First-principles data

1. rhombohedral MgMn3Br8 (No. 166): HSE06 hybrid DFT calculated VBM–CBM gap 4.3 eV
2. rhombohedral ScMoN2 (No. 166): HSE06 hybrid DFT calculated VBM–CBM gap 0.0 eV
3. monoclinic TiCoSi (No. 11): DFT (PBEsol) calculated VBM–CBM gap 0.0 eV
4. orthorhombic In3PAs2 (No. 44): HSE06 hybrid DFT calculated VBM–CBM gap 0.7 eV [experiment: In3PAs2 (alloy, F-43m): band gap = 0.7 eV (0 K, transmission edge and photoluminescence)]
5. orthorhombic RuSbP (No. 31): HSEsol calculated VBM–CBM gap 0.6 eV
6. cubic NaMoF6(001) (No. 225), 12.6 Å thick layer: HSE06 hybrid DFT (remark: doubtful) calculated VBM–CBM gap 1.6 eV
7. V4Mn2Ir5Ru (I4/mmm): HSE06 hybrid DFT (remark: doubtful: it relaxed to a cell whose proportions differ from the given one's by over 8%) calculated VBM–CBM gap 0.0 eV
8. triclinic Al4Te3SeAt4 (No. 1), pressurized to 0.5 GPa: rVV10 calculated VBM–CBM gap 0.9 eV